Calculated properties

* C₅N₄ (space group R3c), under 1 GPa: rVV10 lowest zone-center optical phonon frequency (negative if imaginary) 66.22 cm⁻¹
* tetragonal Bi₂O₂Te(112) with an AlB2-type YSi₂(10-10) overlayer, fit 3: r²SCAN+rVV10 minimum interfacial distance 2.57 Å, interfacial dipole 0.715 eV
* TiNBr/TeO₂ heterobilayer: r²SCAN+rVV10 with HSE06 band edges (remark: this method failed a lab check: barrier for holes) ΔE_v (TeO₂ relative to TiNBr) 0.335 eV
* C16H24B2P2 (space group P-1): r²SCAN+rVV10 mean Bader effective charge Q_B of C -0.26 e, mean Bader effective charge Q_B of H -0.11 e, mean Bader effective charge Q_B of B 1.72 e, mean Bader effective charge Q_B of P 1.66 e
* 211 MAX phase vanadium aluminium carbide: DFT (r2SCAN) ΔE_f -0.6 eV per atom [lab value: formation enthalpy -188.3 kJ/mol (298 K, from measured equilibrium temperature)]
* ferrosoferric oxide (Fe₃O₄) (space group Imma): r²SCAN+U calculated minimum direct band gap 0.58 eV
* Hf7ZrO16 (space group P1): DFT (r2SCAN) (remark: without LO-TO splitting) maximum zone-center phonon frequency (no LO-TO splitting) 739 cm⁻¹
* AgSc₅S₈ (space group F-43m): GW (G0W0@r²SCAN) calculated minimum direct band gap 2.84 eV, QP weight at the VBM 0.75, renormalisation factor Z at the conduction-band minimum 0.75, calculated electronic band gap E_g with SOC included 2.84 eV, calculated lowest direct energy gap with spin–orbit effects 2.84 eV